Pd5CuZn4 (space group P4/mmm, #123) was studied in r²SCAN, where its plasma frequency equals 6.15 eV, its rms Fermi velocity equals 8.44 ×10⁵ m/s, its resistivity times mean free path equals 11.7 ×10⁻¹⁶ Ω m², its lowest plasma frequency equals 5.22 eV, its highest plasma frequency equals 6.56 eV and its resistivity times mean free path along best axis equals 9.82 ×10⁻¹⁶ Ω m².
Within r²SCAN, SrAu9Bi2 (space group R-3m, #166) is found to have an absorption of a small sphere in water (400 to 700 nm) of 15 μm²/μm³ and an absorption of a small sphere in water (700 to 1350 nm) of 5.2 μm²/μm³.
Within r²SCAN, Zr6Sn2C (space group Fm-3m) is found to have an elastic constant (C11) of 137 GPa, an elastic constant (C12) of 115 GPa and an elastic constant (C44) of 72.4 GPa.
Within r2SCAN with HSE06 band edges, aluminum substituting for titanium in BaTiO3 (space group C2221, #20) (4a (0.03, 0, 0)) is found to have a transition level below conduction band (+1/-1) of 3.07 eV.
Y substituting for Hf in Hf2TiSe4Te2 (space group C2/m) (1 in 6) was studied in r²SCAN, where its density of states within about 0.4 eV of the Fermi level equals 0.227 states/eV per atom.
Within LDA, Mn8Sn (space group I4/mmm, #139) (+2% [001] uniaxial strain, lateral dimensions fixed) is found to have a density of states within about 0.2 eV of the Fermi level of 1.239 states/eV per atom.
Within SevenNet-0 (machine-learned potential), La5YO9 (space group P31m) is found to have a lowest optical phonon at the zone centre (negative if imaginary) of 65.13 cm⁻¹.
Within DD-RSH-CAM, a vacancy on the oxygen sublattice in Na14Cd2O9 (space group P-3, #147) (1a (0, 0, 0)) (remark: further charges may be stable) is found to have a transition level above valence band (+2/+1) of 2.84 eV, a transition level below conduction band (+2/+1) of 2.03 eV, a transition level above valence band (+1/0) of 3.88 eV and a transition level below conduction band (+1/0) of 0.99 eV.
Within r²SCAN, half-Heusler TmPdBi is found to have a formation energy of -1.0 eV/atom.
Within PBEsol+D3(BJ), AgZn2GaS4 (space group C2) (remark: doubtful: it includes the strain energy of another functional's geometry) is found to have an energy relative to the I-42m order of 8.464 meV/atom.
Within r2SCAN+U, Reuss's bound at 300 K, BaTm2NiO5 (space group Immm) is found to have a Reuss bulk modulus at 300 K by r2SCAN+U of 146.9 GPa.
Within HSE06, CaLaCuGaO5 (space group Cm, #8) is found to have a calculated band gap of 3.1 eV.
Within r²SCAN, Ti2Fe3Ir (space group P63/mmc, #194) is found to have a sizes of spin moments (with spin-orbit coupling, Ti) of 0.94 μB, a sizes of spin moments (with spin-orbit coupling, Fe) of 2.56 μB, a sizes of spin moments (with spin-orbit coupling, Ir) of 0.37 μB and a net spin moment (with spin-orbit coupling) of 5.34 μB per formula unit.
Within r²SCAN, Zr3RhIr2Ga3 (space group P-62m, #189) is found to have an electrons per atom (filled shells, Ga 4s) of 1.1, a band centre from the Fermi level (filled shells, Ga 4s) of -7.02 eV, an electrons per atom (filled shells, Ga 4p) of 2.3 and a band centre from the Fermi level (filled shells, Ga 4p) of -3.08 eV.
ScTa5Ru6 (space group Cmmm) was studied in r²SCAN, where its magnetic moment equals 0.1 μB/atom.
Within r²SCAN, Lu3C2H (space group Immm, #71) is found to have a formation energy of -0.6 eV/atom.
Within r²SCAN, silver in an interstitial position in a-O0.6Y0.4 (Δμ_Ag = 0 (fcc Ag), εF = ε_VBM, site-averaged) (remark: the same calculation in HSE06 failed its lab check; a learned potential made the glass) is found to have a formation energy (charge +3) of -1.50 eV, a formation energy (charge +2) of -1.20 eV, a formation energy (charge +1) of -0.67 eV, a formation energy (charge 0) of 2.39 eV and a formation energy (charge -1) of 5.09 eV.
Within HSE06, CsMg4AsP2 (space group P4/mmm) is found to have a calculated least direct gap of 2.04 eV and a calculated band gap with spin-orbit coupling of 1.85 eV.
PdPb2 (space group I4/mcm) was studied in MACE-MPA-0 (machine-learned potential), where its elastic constant C44 equals 15.28 GPa, its Poisson's ratio (Hill average) equals 0.367, its longitudinal speed of sound in a polycrystal equals 2.681 km/s, its transverse speed of sound in a polycrystal equals 1.228 km/s and its elastic Debye temperature equals 142.3 K. Experiment gives PdPb2 (I4/mcm) a Debye temperature of 152 K (calorimetric, low-temperature specific heat).
Within r²SCAN, Y8Sn5Sb (space group I-4, #82) is found to have a nearest neighbours (Y–Sn) of 3.08 Å and a nearest neighbours (Y–Sb) of 3.10 Å.
Na2CdUTe4 (space group P2/m, #10) was studied in HSE06, where its calculated band gap equals 1.6 eV.
spinel NiFe2S4 was studied in r²SCAN, where its magnetic moment equals 0.0 μB/atom.
Within r²SCAN, a (001)-oriented SrCu3O4 surface (space group Cmmm, #65) (outermost layer half a plane of Sr, subsurface Cu3O4, from the bulk band edges) is found to have a surface ionization energy of 2.2 eV.
Tl2SeBr6 (space group I4/m) was studied in LDA, where its shear modulus (Hill average) equals 6.86 GPa, its Young's modulus (Hill average) equals 18.99 GPa, its elastic constant C11 equals 46.45 GPa, its elastic constant C12 equals 12.19 GPa, its elastic constant C13 equals 21.99 GPa and its elastic constant C33 equals 38.75 GPa.